DFT results

| Formula | Symmetry | System | Functional | Result | observed |
|---|---|---|---|---|---|
| Ag2YSi2 | I4/mmm, #139 | calcium substitutional on yttrium, 1 of 5 replaced | r²SCAN | a-axis lattice constant 4.147 Å; c lattice constant 10.76 Å; average nearest-neighbor distance at the 16-coordinate dopant site 3.277 Å; relative change in volume per atom 0.656 % | - |
| CaNiO2 | P4/mmm | at 4 GPa | r²SCAN | a-axis lattice constant 3.738 Å; c lattice constant 3.158 Å; ρ 4.921 g/cm³; average nearest-neighbour interatomic distance 2.013 Å | - |
| Hg3Tl2Se4 | C2/c, #15 | - | revTPSS | a-axis lattice constant 12.051 Å; unit-cell parameter b 6.978 Å; c lattice constant 13.243 Å; β angle 116.48 ° | - |
| Ba5In4Te4S7 | Imm2 | - | optB88-vdW | a-axis lattice constant 4.407 Å; unit-cell parameter b 39.285 Å; c lattice constant 7.394 Å | a = 4.376, b = 39.11, c = 7.345 Å (293 K, diffraction, on the paper's own axes) |
| NbBaP2O8 | P-3m1, #164 | - | r²SCAN | a-axis lattice constant 5.245 Å; c lattice constant 7.404 Å; ρ 3.956 g/cm³; average nearest-neighbour interatomic distance 1.682 Å; minimum first-shell distance around Ba 2.922 Å; maximum distance from Ba to its first-shell neighbors 3.056 Å | - |
| Au2ZrHfGe4 | P4mm, #99 | aluminum substitutional on germanium (next to 4 Au and 4 Hf), 1 of 16 replaced | r²SCAN | a-axis lattice constant 3.924 Å; c lattice constant 9.352 Å; average nearest-neighbor distance at the 8-coordinate dopant site 2.802 Å; relative change in volume per atom 0.118 % | - |
| PdGd | Cmcm, #63 | - | revPBE+D3 | a-axis lattice constant 3.655 Å; unit-cell parameter b 10.516 Å; c lattice constant 4.522 Å | a = 3.736, b = 10.55, c = 4.548 Å (diffraction, on the paper's own axes) |
| ZrTa2Al4 | I4/mmm | - | r²SCAN | a-axis lattice constant 6.720 Å; c lattice constant 5.398 Å | - |